First-principles data

HSE06 run on C16H14N2O4Zn (P-1) finished: calculated lowest direct bandgap = 4.53 eV, calculated E_g^SOC = 4.50 eV
PBE0 run on gamma-Si3N4 (Fd-3m) finished: calculated lowest direct bandgap = 5.58 eV; vs measured: band gap 4.8 eV (cubic spinel, powder, soft X-ray absorption and emission spectroscopy)
HSE06 run on β-sodium titanium pyrophosphate finished: calculated lowest direct bandgap = 3.08 eV
r2SCAN+rVV10 run on La3ZnGaSe7 (P63) finished: calculated lowest direct bandgap = 2.25 eV
HSE06 run on AmB2F8 (C2/m, monoclinic) finished: calculated lowest direct bandgap = 3.38 eV, calculated E_g^SOC = 2.58 eV
HSE06 run on tetragonal CaTiO3 (I4/mcm) finished: calculated lowest direct bandgap = 3.86 eV; vs measured: CaTiO3 (orthorhombic perovskite, Pnma): smallest direct gap 3.5 eV (Gamma-Gamma, approximate)
HSE06 run on AgY3SiS7 (P63, hexagonal) finished: calculated lowest direct bandgap = 3.00 eV, calculated E_g^SOC = 2.78 eV
HSE06 run on NdMnAsO (P4/nmm) (remark: 4f levels left out) finished: calculated lowest direct bandgap = 1.75 eV
HSE06 run on copper(I) hexafluoroarsenate (C2/m, monoclinic) finished: calculated lowest direct bandgap = 1.32 eV, calculated E_g^SOC = 1.29 eV, calculated smallest direct gap including spin–orbit coupling (SOC) = 1.29 eV
HSE06 run on PbZrB2O6 (R-3c, rhombohedral) finished: calculated lowest direct bandgap = 5.60 eV, calculated E_g^SOC = 4.85 eV, calculated smallest direct gap including spin–orbit coupling (SOC) = 5.02 eV
HSE06 run on Ba2LaTaO6 (C2/m) finished: calculated lowest direct bandgap = 5.23 eV, density = 7.12 g/cm3, decomposition energy ΔE_d (compound minus competing phases) = -14 meV per atom
r2SCAN+rVV10 run on TmI3 (C2/m) (remark: 4f levels left out) finished: calculated lowest direct bandgap = 3.08 eV, calculated E_g^SOC = 2.76 eV, calculated smallest direct gap including spin–orbit coupling (SOC) = 2.94 eV